Values from experiment

- RuSnU (P-62m): magnetic order (measured) ferromagnetic